Simulation summary

When BaAg2GeSe4 in I222, No. 23 is calculated with r2SCAN+rVV10, the calculated lowest direct bandgap is 0.39 eV. As measured, it has a band gap of 1.57 eV (298 K, diffuse reflectance).
We ran HSE on K6SrI8 in Fm-3m and found that its calculated lowest direct bandgap is 5.13 eV, its calculated E_gap with SO coupling is 4.78 eV and its calculated smallest same-k valence-to-conduction gap with SOC is 4.78 eV.
When Cd3Zn4Al4Se12 in P1 is calculated with r2SCANh, the calculated lowest direct bandgap is 2.98 eV, the crystallographic density D_x is 4.72 g/cm^3 and the energy relative to competing phases is 41 meV atom⁻¹.
When Ce2SiO4Te in Pbcm is calculated with HSE, the calculated lowest direct bandgap is 2.92 eV.
When Cs2CdNp3S8 in Cm, No. 8 is calculated with HSE, the calculated lowest direct bandgap is 2.33 eV.
When Cs10Rb2TiPb5Sn3S4 in P-1 is calculated with HSE, the calculated lowest direct bandgap is 1.47 eV.
We ran HSE on SnGe2O6 in C2/c, No. 15 and found that its calculated lowest direct bandgap is 4.33 eV, its calculated E_gap with SO coupling is 4.22 eV and its calculated smallest same-k valence-to-conduction gap with SOC is 4.33 eV.
When Cs2RbCa2F7 in I4/mmm is calculated with HSE, the calculated lowest direct bandgap is 8.41 eV and the calculated E_gap with SO coupling is 8.29 eV.
When ZnMnIn4S8 in Cm, No. 8 is calculated with HSE, the calculated lowest direct bandgap is 1.75 eV.
We ran HSE on ordered BaTe0.75Se0.25 in Cmmm, No. 65 and found that its calculated lowest direct bandgap is 2.33 eV, its calculated E_gap with SO coupling is 2.06 eV and its calculated smallest same-k valence-to-conduction gap with SOC is 2.06 eV.
When Sr2Co3O8 in P-1, No. 2 is calculated with HSE, the calculated lowest direct bandgap is 2.69 eV.
We ran GW (G₀W₀@r2SCAN) on MnCN2 in R-3m and found that its calculated lowest direct bandgap is 4.01 eV, its calculated E_gap with SO coupling is 3.68 eV, its quasiparticle weight at the valence band maximum is 0.74 and its quasiparticle weight at the conduction band minimum is 0.75. As measured, MnCN2 (R-3m) has a band gap of 3.4 eV (powder, 295 K, N K-edge X-ray emission and absorption).
When Mg3WN4 in Pmn2_1, No. 31 is calculated with HSE, the calculated lowest direct bandgap is 4.98 eV and the calculated E_gap with SO coupling is 4.81 eV.
When NbTeBr3 in P2/c, No. 13 is calculated with HSE, the calculated lowest direct bandgap is 1.68 eV, the calculated E_gap with SO coupling is 1.54 eV and the calculated smallest same-k valence-to-conduction gap with SOC is 1.66 eV.
We ran HSE on Ba3Sc2O6 in I4/mmm, No. 139 and found that its calculated lowest direct bandgap is 3.42 eV.
When CaAg2GeTe4 in I-42m is calculated with HSE, the calculated lowest direct bandgap is 1.46 eV, the crystallographic density D_x is 5.11 g/cm^3 and the energy relative to competing phases is 54 meV atom⁻¹.
We ran r²SCAN on CaGa2SiO6 in C2/c, No. 15 and found that its calculated lowest direct bandgap is 3.95 eV.
We ran r2SCAN+U+rVV10 on sanguite (KCuCl3) in P21/c and found that its calculated lowest direct bandgap is 1.50 eV.
We ran r²SCAN on MgPoF6 in R-3, No. 148 and found that its calculated lowest direct bandgap is 5.76 eV.
When PrZrCl7 in P-1, No. 2 is calculated with r2SCAN+rVV10 (remark: 4f levels left out), the calculated lowest direct bandgap is 3.61 eV.
When Fr2RbScI6 in Fm-3m, No. 225 is calculated with HSE, the calculated lowest direct bandgap is 3.61 eV, the calculated E_gap with SO coupling is 3.39 eV and the calculated smallest same-k valence-to-conduction gap with SOC is 3.43 eV.
When ZrGeO4 in I4_1/a, No. 88 is calculated with PBE0, the calculated lowest direct bandgap is 6.74 eV.
We ran r2SCAN+U on Li4Ni3Sn3Nb2O16 in Cm, No. 8 and found that its calculated lowest direct bandgap is 2.57 eV and its calculated E_gap with SO coupling is 2.56 eV.
When InCrO3 in R-3 is calculated with HSE, the calculated lowest direct bandgap is 3.89 eV.